Computed values

With r2SCAN+D3(BJ), we obtain for monoclinic P<sub>2</sub>Se [P2<sub>1</sub>/m, no. 11] (-0.75% biaxial strain in the (001) plane) an a-axis length of 5.245 angstrom, a lattice constant b of 3.351 angstrom, a unit cell dimension c of 7.461 angstrom, a mass density of 3.749 g/cc, an average nearest-neighbor distance ⟨d<sub>NN</sub>⟩ of 2.266 angstrom and a shortest Se nearest-neighbour distance of 2.308 angstrom. With r²SCAN, we obtain for tetragonal dinickel boride [I4/mcm, no. 140] (at 8 GPa) an atomic volume of 8 Å3/atom. In the lab, Ni2B (I4/mcm) at ambient pressure shows a volume of 8.82 Å³/atom (diffraction). Calculations on rhombohedral B(01-12) covered by body-centered cubic Mo(100) with r2SCAN+rVV10 (remark: this method failed a lab check: work of separation) yield a work of separation of 4.87 J m⁻². Calculations on Si on Al's site in Ag2InAlO4 [P-3m1] with HSE06 yield a (1+/0) charge transition level above the VBM of 1.99 eV and a (1+/0) charge transition level below the CBM of 0.06 eV. With r²SCAN, we obtain for the complex formed by a N substitutional on O and a Ca substitutional on Hf (NO–CaHf) in monoclinic hafnium(IV) oxide (remark: the host may rearrange around Ca_Hf(0); the host may rearrange around N_O(+3)) an association energy (Ca<sub>Hf</sub><sup>0</sup> + N<sub>O</sub><sup>3+</sup> -> (Ca<sub>Hf</sub>–N<sub>O</sub>)<sup>3+</sup>, energy released on pairing) of 2.55 eV. With r²SCAN, we obtain for rhombohedral WCa<sub>2</sub>SrO<sub>6</sub> [R3, no. 146] a P<sub>sp</sub> of 58.1 μC/cm2, an upper bound on the polarization switching barrier of 39.6 meV per atom, a potential-well depth of the polar phase (upper limit) of 16.4 meV per atom, an upper bound on the ideal switching field of 31.3 MV/cm and an E<sub>nonpolar</sub> − E<sub>polar</sub> of 16.4 meV per atom. With r2SCAN+U, we obtain for rhombohedral MnTiB<sub>2</sub>O<sub>6</sub> [R-3, no. 148] (at 300 K) a median mean free path Λ of thermal energy carriers of 25 nm, a median group velocity of heat-carrying phonons of 4.1 km/s and a median τ of heat-carrying phonons of 5.2 ps. Calculations on trigonal Cu<sub>2</sub>MgYGe<sub>2</sub> [P-3m1, no. 164] with r²SCAN yield an optical absorption per unit volume of a small spherical particle in water between 400 and 700 nm of 14 μm²/μm³ and an optical absorption per unit volume of a small spherical particle in water between 700 and 1350 nm of 8.9 μm²/μm³.